Formula  Space group  Case  Method  Remark  Result  measured
Ba5As2O2  Fmmm  -  r²SCAN+rVV10  -  energy above the convex hull 31 meV atom⁻¹; cohesive energy (E_coh) 4.55 eV per atom; density 5.02 g cm⁻³  -
TmHg  Pm-3m  -  r²SCAN  -  mean atomic volume 24 Å^3/atom  volume 23.96 Å³/atom (diffraction)
AsBaLaMgO6  P42/mmc  -  r²SCAN  -  ΔH_f -2.8 eV per atom  -
Mo8V3W  Immm  -  r²SCAN  -  imaginary dielectric function ε_2 (interband only) at 0.5 eV 29; imaginary dielectric function ε_2 (interband only) at 0.75 eV 28; imaginary dielectric function ε_2 (interband only) at 1 eV 41; imaginary dielectric function ε_2 (interband only) at 1.25 eV 39; imaginary dielectric function ε_2 (interband only) at 1.5 eV 33; imaginary dielectric function ε_2 (interband only) at 2 eV 26  -
Ni2N  P4/mmm  -  r²SCAN  -  imaginary dielectric function ε_2 (interband only) at 3 eV 13; imaginary dielectric function ε_2 (interband only) at 5 eV 5.7  -
NaInSe2  R-3m  electrons  HSE06 with spin–orbit coupling  -  600 K Seebeck coefficient when doped to 1e+18 carriers per cubic centimeter -554 μV/K; 600 K Seebeck coefficient when doped to 1e+19 carriers per cubic centimeter -357 μV/K; 600 K Seebeck coefficient when doped to 1e+20 carriers per cubic centimeter -174 μV/K; 600 K Seebeck coefficient when doped to 1e+21 carriers per cubic centimeter -53 μV/K  -
CaCrMnP2  I-4m2  +3% biaxial strain in the (100) plane, other dimensions held  HSE  -  DOS near E_F (about ±0.2 eV) 0.319 states/eV per atom; spin polarization P close to the Fermi level 27.94 %; maximum spin magnetic moment on a single atom 3.927 μB; strain energy 9.960 meV atom⁻¹; average of the two in-plane principal stresses (tension taken as positive) 2.871 GPa  -
Bi2GeTe4  R-3m  Nb_Bi, sublattice concentration 1/8  r²SCAN+rVV10  -  energy of substitution 0.3 eV  -
PRbRh  P4/nmm  -  r²SCAN with the coupling to phonons  -  linear specific heat coefficient γ_el (r2SCAN, incl. any SOC correction) 4.31 mJ/(mol K²)  -
Sc6IrCo5  Cmmm  -  r²SCAN  doubtful  lowest ω_opt(Γ) (< 0 if imaginary) 109.7 cm^-1  -
S9V2  C2/c  -  r²SCAN+rVV10  -  total magnetic moment per atom 0.0 Bohr magnetons per atom  -
LaPdPtScZn4  Amm2  -  SOGGA  doubtful: it includes the strain energy of another functional's geometry  ΔH_f -0.5 eV per atom  -
HfRhAl  Pnma  -  r²SCAN  -  ħω_p 2.68 eV; √⟨v_F²⟩ 3.55 ×10⁵ m/s; resistivity–mean free path product (ρλ) 25.9 ×10⁻¹⁶ Ω m²; lowest Drude plasma frequency 2.44 eV; max. plasma freq. 2.96 eV; resistivity × MFP along the best axis 23.0 ×10⁻¹⁶ Ω m²  -
Li4NaPa3Se8  R-3m  -  r²SCAN  -  nearest-neighbour bond length d(Li–Se) 2.81 Å; nearest-neighbour bond length d(Pa–Se) 2.87 Å; nearest-neighbour bond length d(Na–Se) 2.94 Å  -
Ga2P2Rb2S9  Pmn21  -  r²SCAN+rVV10 and r²SCAN  -  Fröhlich α (electrons) 4.65; e⁻ polaron binding energy 96 meV; hole Fröhlich parameter α_h 4.95; binding energy of the hole polaron 111 meV; effective LO phonon energy ħω_LO 20 meV  -
RuSi2TiY  I-4m2  -  r²SCAN  -  K_0 145 GPa  -
LuMnSi  Pnma  -  r²SCAN  -  K_0 92 GPa  -
zircon-type AsO4Sc  I41/amd  As_Sc  r²SCAN with HSE06 band edges  further charges may be stable  emission linewidth at 300 K for electron capture by the +1 charge state 0.62 eV  -
Ag2GaInTe4  I-4  p-type carriers  r²SCAN with spin–orbit coupling  The undoped crystal's own electrons and holes change the coefficient by 10 μV/K or more up to 10¹⁸ per cm³ at 600 K and up to 10¹⁹ at 900 K, and the second set's often at heavier doping and lower temperature too. Those values hang on the gap, and on giving electrons and holes the same relaxation time. r2SCAN usually makes a gap too narrow. HSE06 gives these bands a gap of 0.93 eV  900 K Seebeck coefficient when doped to 1e+18 carriers per cubic centimeter 76 μV/K; 900 K Seebeck coefficient when doped to 1e+19 carriers per cubic centimeter 402 μV/K; 900 K Seebeck coefficient when doped to 1e+20 carriers per cubic centimeter 232 μV/K; 900 K Seebeck coefficient when doped to 1e+21 carriers per cubic centimeter 92 μV/K  -
C12H23PSe  P-1  -  r²SCAN+rVV10 shifted to the HSE06 gap  -  589 nm refractive index for polarization 28° off the c-axis 1.72; n(589 nm) at 24° from the b axis 1.74; refractive index at 589 nm in a direction 27° from the a axis 1.83  -
Bi2In2Sn3  Pnnm  -  HSE  -  calculated energy band gap 0.0 eV  -
AgFeZr2  P4/mmm  -  r²SCAN  -  Néel temperature 571 K; MFA critical temperature T_c 926 K; θ_CW 885 K  -
BaRuY3  Pmma  -  r²SCAN  -  density of electronic states at ε_F 0.76 per eV per atom  -
Ni2PdPtO6  R3  -  r²SCAN+U  -  maximum local magnetic moment 1.66 μB; saturation magnetization 0.00 T; energy of the lowest non-ferromagnetic order relative to the ferromagnetic state -4 meV per magnetic atom  -
AlCaMgSi2  I-4m2  -  GGA-PBEsol  -  K_0 65 GPa  -
Cd2CuInS4  I-42m  (100) face, film thickness 11.3 Å  GGA-PBEsol  -  surface ionization energy 4.9 eV  -
AgF8Na2Tc  Cmmm  -  r²SCAN  -  total magnetic moment per atom 0.0 Bohr magnetons per atom  -
a-Ge33Te16Se51  -  -  r²SCAN+rVV10  a learned potential made the glass  harmonic specific heat at 500 K 0.289 kJ/(kg K); harmonic specific heat at 600 K 0.291 kJ/(kg K)  -
Mg4VPd15  P4/mmm  -  r²SCAN  -  ΔH_f -0.4 eV per atom  -
CaWO4  I41/a  at 300 K  r²SCAN  -  100 × F_cubic/F_harmonic at classical thermal displacements 14; four-phonon scattering as a percentage of all scattering of heat-carrying phonons 5; percent of lattice heat conduction due to interband phonon tunneling 13  -
As3CsMg2Zn2  P-4m2  neutral Cs_i, 32-atom supercell, elemental reference states  r²SCAN  -  defect formation enthalpy ΔH_f 5.8 eV  -
ZnGaSe2  Cmc21  -  r²SCAN+rVV10  -  ΔH_f -0.7 eV per atom  -